r²SCAN + SOC gives Ni₃Pd₃Pt (No. 148) a spin-only saturation magnetization μ₀M_s of 0.50 T.
r²SCAN + SOC gives Sc3HfFe8 (R3m) a spin-only saturation magnetization μ₀M_s of 0.91 T.
r²SCAN + SOC predicts that Fe₅GaAl₂ (No. 139) has a spin-only saturation magnetization μ₀M_s of 1.39 T.
r²SCAN + SOC predicts that FePd6Cu2 (C2/m) has a spin-only saturation magnetization μ₀M_s of 0.46 T.
r²SCAN + SOC predicts that Hf₃FeNi₂ (No. 65) has a spin-only saturation magnetization μ₀M_s of 0.17 T.
r²SCAN + SOC gives Ca2Ni9Ga (Cmmm) a spin-only saturation magnetization μ₀M_s of 0.22 T.
r²SCAN + SOC predicts that CaV(CO3)2 (R-3) has a spin-only saturation magnetization μ₀M_s of 0.32 T.
r²SCAN + SOC predicts that MnNi2Cu (P4/mmm) has a spin-only saturation magnetization μ₀M_s of 1.22 T.
r²SCAN + SOC predicts that Zr3CoN (Cmcm) has a spin-only saturation magnetization μ₀M_s of 0.11 T.
r²SCAN + SOC gives Zr₆CoRh (No. 139) a spin-only saturation magnetization μ₀M_s of 0.10 T.
r²SCAN + SOC predicts that Fe₃Rh₄Al (No. 47) has a spin-only saturation magnetization μ₀M_s of 1.44 T.
r²SCAN + SOC predicts that ScCoNiSi₂ (No. 119) has a spin-only saturation magnetization μ₀M_s of 0.18 T.
r²SCAN + SOC predicts that Ni₆IrZn (No. 123) has a spin-only saturation magnetization μ₀M_s of 0.61 T.
r²SCAN + SOC gives Mn3NiPt12 (P4/mmm) a spin-only saturation magnetization μ₀M_s of 0.78 T.
r²SCAN + SOC gives SrCaMnF6 (P312) a spin-only saturation magnetization μ₀M_s of 0.42 T.
r²SCAN + SOC predicts that MgFe₂ (No. 194) has a spin-only saturation magnetization μ₀M_s of 1.33 T.
r²SCAN + SOC gives V4CoRh4 (I4/mmm) a spin-only saturation magnetization μ₀M_s of 0.12 T.
r²SCAN + SOC gives Cr₃Ni₅ (No. 65) a spin-only saturation magnetization μ₀M_s of 0.57 T.
r²SCAN + SOC gives L10 CoPd a spin-only saturation magnetization μ₀M_s of 1.07 T. In experiments on CoPd (alloy, Fm-3m), the saturation moment per atom is 1.165 μB (magnetic induction).
r²SCAN + SOC gives Y4MgMn3O12 (P-1) a spin-only saturation magnetization μ₀M_s of 0.58 T.
r²SCAN + SOC gives Co₃Al₄ (No. 166) a spin-only saturation magnetization μ₀M_s of 0.40 T.
r²SCAN + SOC predicts that CoNi₂Pt (No. 119) has a spin-only saturation magnetization μ₀M_s of 0.94 T.
r²SCAN + SOC predicts that Fe8Sn (I4/mmm) has a spin-only saturation magnetization μ₀M_s of 2.16 T.
r²SCAN + SOC predicts that CaTi₂S₄ (No. 12) has a spin-only saturation magnetization μ₀M_s of 0.16 T.